crystal	symmetry	system	method	remark	result	experimental value
diamond cubic elemental silicon	Fd-3m	selenium-germanium pair (SeSi–GeSi)	DFT (r2SCAN)	-	transition level above valence band (+2/+1) 0.24 eV; transition level above valence band (+1/0) 0.59 eV	-
ZrMo3S7Cl	P1	far pair	DFT (r2SCAN)	-	density of states within about 0.4 eV of the Fermi level 0.336 states/eV per atom	-
intermetallic LaMg2Rh2	P4/mbm	-	DFT (r2SCAN)	-	states at the Fermi level per eV per atom of its element (La 5d) 0.52; states at the Fermi level per eV per atom of its element (La 4f) 0.046; states at the Fermi level per eV per atom of its element (Rh 4d) 0.19	-
vanadium molybdenum boride (VMo2B4)	Immm	-	DFT (r2SCAN)	-	states at the Fermi level 0.34 per eV per atom	-
tungsten cobalt silicide (W2Co3Si)	P6_3/mmc	-	r2SCAN + SOC	-	orbital moments (spins along c, Co) 0.013 μB; orbital moments (spins along a, Co) 0.025 μB	-
RbLiMg(BH4)4	Aea2	-	DFT (r2SCAN)	-	quadrupole coupling size (Li) 0.060 MHz; highest NQR line (Li) 0.032 MHz; field gradient Vzz (Mg) 0.71 ×10²¹ V/m²; field gradient's asymmetry (Mg) 0.74; quadrupole coupling size (Mg) 3.42 MHz; highest NQR line (Mg) 0.945 MHz	-
Ga2Ge2SeS	R3m	-	r2SCAN+D4 with independent particles and HSE06's gap	-	spread of the onset of absorption between polarisations 0.96 eV; limiting solar efficiency of a film 500 nm thick 23.0 %; electronic permittivity by independent particles 8.75; absorption coefficient at 589 nm 2.99 per μm	-
lanthanum oxytelluride (La2O2Te)	I4/mmm	p-type conduction	HSE06 + SOC	-	Seebeck coefficient at 600 K (doping 1e+18 per cm³) 672 μV/K; Seebeck coefficient at 600 K (doping 1e+19 per cm³) 476 μV/K; Seebeck coefficient at 600 K (doping 1e+20 per cm³) 295 μV/K; Seebeck coefficient at 600 K (doping 1e+21 per cm³) 140 μV/K	-
nickel lead fluoride (NiPbF6)	R-3	-	DFT-PBEsol	-	lowest optical phonon at the zone centre (negative if imaginary) 122.6 cm⁻¹	-
cubic chromium(III) nitride	-	-	DFT-PBEsol	not the ground state	density of states within about 0.4 eV of the Fermi level 1.037 states/eV per atom; spin polarisation near the Fermi level 45.60 %; largest spin moment on one atom 1.648 μB	ordered moment = 2.4 μB (for Cr, in the orthorhombic phase below the Néel point, by neutron diffraction)
film of Ti(0001) [P6_3/mmc] on Cu2HgSiTe4(001) [I-42m]	-	-	r2SCAN+rVV10	this method failed a lab check: work of separation	work of separation 2.70 J/m²	-
AgGaOS	P21/c	electrons	r2SCAN + SOC	-	Seebeck coefficient at 900 K (doping 1e+18 per cm³) -491 μV/K; Seebeck coefficient at 900 K (doping 1e+19 per cm³) -297 μV/K; Seebeck coefficient at 900 K (doping 1e+20 per cm³) -125 μV/K	-
La4PdIn12	Im-3m	-	DFT (r2SCAN)	-	bulk modulus 62 GPa	-
La3LuBeS7	P63	at 300 K	DFT (r2SCAN)	-	lattice thermal conductivity 1.9 W/(m K); isotopically pure lattice thermal conductivity 1.9 W/(m K); lattice thermal conductivity in 100 nm grains 1.3 W/(m K); lattice thermal diffusivity 1.2 mm²/s; isochoric heat capacity 1.59 MJ/(m³ K); heat capacity weighted anharmonic linewidth percent of frequency 2.1	-
intermetallic YZnGa	Imm2	-	DFT (r2SCAN)	-	colour CIELAB (L*) 72; colour CIELAB (a*) 9; colour CIELAB (b*) 4; colour CIELAB (C*) 9	-
bismuth platinum oxide (BiPt3O4)	Pm-3n	-	DFT (r2SCAN)	-	net moment 0.00 μB per atom	-
Ag0.25Cu1.75CdGeS4	Pmn2_1	substitutionally disordered alloy	DFT (r2SCAN)	-	volume 20.2 Å³ per atom	-
aluminum trihydride (AlH3)	Fd-3m	-	DFT (r2SCAN)	-	energy above hull 10 meV/atom; cohesive energy 2.71 eV/atom; density 1.09 g/cm³	AlH3 (R-3c): cohesive energy = 2.67 eV per atom; AlH3 (α, R-3c): density = 1.477 g/cm³
amorphous Al57Si25Mg18 oxide	-	-	r2SCAN+rVV10	a learned potential made the glass	harmonic heat capacity (500 K) 1.01 J/(g K); harmonic heat capacity (600 K) 1.07 J/(g K)	-
C24H24MnN6O10	P-1	-	r2SCAN+rVV10	-	electrons per atom (filled shells, N 2p) 2.8; band centre from the valence band top (filled shells, N 2p) -6.85 eV; electrons per atom (filled shells, H 1s) 0.6; band centre from the valence band top (filled shells, H 1s) -7.27 eV; electrons per atom (filled shells, Mn 3d) 5.2; band centre from the valence band top (filled shells, Mn 3d) -1.96 eV	-
cubic perovskite cesium cadmium tribromide	-	-	r2SCAN+rVV10	-	volume 33.2 Å³ per atom	volume = 30.28 Å³/atom (diffraction)
magnesium platinum silicide (Mg4Pt7Si6)	Im-3m	-	DFT (r2SCAN)	-	nearest neighbours (Pt–Si) 2.48 Å; nearest neighbours (Mg–Pt) 2.84 Å	-
Na2CuP4O12	C2/c	-	DFT (r2SCAN)	-	energy of formation -2.21 eV per atom	-
CsCl-type strontium monotelluride	Pm-3m	-	DFT-PBEsol	-	calculated band gap 0.26 eV	SrTe (Fm-3m): smallest direct gap = 3.6 eV (optical spectroscopy)
CsSbS2	P2_1/c	(100) face, Sb-terminated, with S beneath, from the bulk band edges	r2SCAN+rVV10	-	surface electron affinity 2.66 eV	-
BaAl2Ti2O8	P-3	at 600 K	DFT (r2SCAN)	-	frequency below which heat is carried in 100 nm grains (50%) 90 cm-1; frequency below which heat is carried in 100 nm grains (90%) 429 cm-1	-
intermetallic Rh6Pt	C2/m	-	DFT (r2SCAN)	-	bulk modulus 282 GPa	-
intermetallic Sc2NiRh3	R-3m	-	DFT (r2SCAN)	-	electrons per atom (filled shells, Sc 3d) 1.8; band centre from the Fermi level (filled shells, Sc 3d) -2.41 eV; electrons per atom (filled shells, Ni 3d) 8.8; band centre from the Fermi level (filled shells, Ni 3d) -2.06 eV; electrons per atom (filled shells, Rh 4d) 8.4; band centre from the Fermi level (filled shells, Rh 4d) -2.92 eV	-
LaNiRhGa	R3m	-	DFT (r2SCAN)	-	wavelength (dip in reflectance) 670 nm; reflectance (dip in reflectance) 54 %	-
Fe5Co6Ga	Immm	neutral Fe vacancy (site 1 of 3), 24-atom cell	PBEsol+DMFT	-	largest lasting moment of a d shell in the paramagnet 2.484 μB; largest instantaneous moment of a d shell 2.722 μB	-
CdCN2	R-3m	N vacancy, in equilibrium with the phases into which the crystal would decompose	r2SCAN with HSE06 band edges	-	formation energy with Fermi level in mid gap 1.51 eV	-
belloite (Cu(OH)Cl)	-	-	r2SCAN+U+rVV10	-	Curie Weiss temperature -56 K	-